Compound, Symmetry, System, Theory, Remark, Volume [Å³/atom], expt.
GaAl2N3, Imm2, -, PBEsol, -, 10.8, -
Pb5CdSe6, C2/m, -, PET-OMat-S (machine-learned potential), -, 29.0, -
HfAuIn, P4/nmm, -, PET-MAD-S 1.6 (machine-learned potential), -, 21.2, -
V4Mo3W, Fmmm, -, SevenNet-0 (machine-learned potential), doubtful: it relaxed to a cell whose proportions differ from the given one's by over 8%, 14.7, -
CdHgSe2, R3m, -, r2SCAN+rVV10, -, 29.7, -
C12H12NO2P, P21, -, r2SCAN+rVV10, -, 9.7, -
D03 Fe3Ga, Fm-3m, -, HSE06, doubtful, 13.4, Fe3Ga (Pm-3m): volume = 12.67 Å³/atom (diffraction)
In3Al2N2Sb3, R3m, -, r2SCAN, -, 24.3, -
SnGeO2, P4/nmm, -, LDA, -, 14.8, -
Mo3InO9, P6mm, -, r2SCAN, -, 14.3, -
TiCu3Zn, Cmcm, -, r2SCAN, -, 12.8, -
Zr3Al, Pm-3n, -, r2SCAN, -, 21.3, Zr3Al (Pm-3m): volume = 21.18 Å³/atom (diffraction)
Cd16Zn15InPTe31, Cm, -, HSEsol, -, 30.8, -
Mg3RhAg2, P4/mmm, -, r2SCAN, -, 16.9, -
L12 TiCo3, -, -, EAM (force field), -, 12.6, volume = 11.38 Å³/atom (diffraction)
BaScAgTeSe2, Cmc21, -, PBEsol, -, 26.0, -
SrYScTe4, P2/m, ε_biax = +0.8% in the (001) plane, r2SCAN, -, 36.5, -
Ge2Al3GaO8, P1, -, r2SCAN, -, 14.0, -
PbGe8Si3, P3m1, at a pressure of 2 GPa, LDA, -, 22.5, -
La2IrAuZn4, Amm2, -, r2SCAN, -, 20.1, -
Ca4Ag3PdZn2, C2, -, PET-OMat-S (machine-learned potential), -, 23.7, -
Li2ZnAsS4, I-42m, -, PET-OMAD-S (machine-learned potential), -, 20.1, -
TcSe3O4, Pm, -, r2SCAN+rVV10, -, 20.4, -
ZnAlAsSe, R3m, -, r2SCAN, -, 22.8, -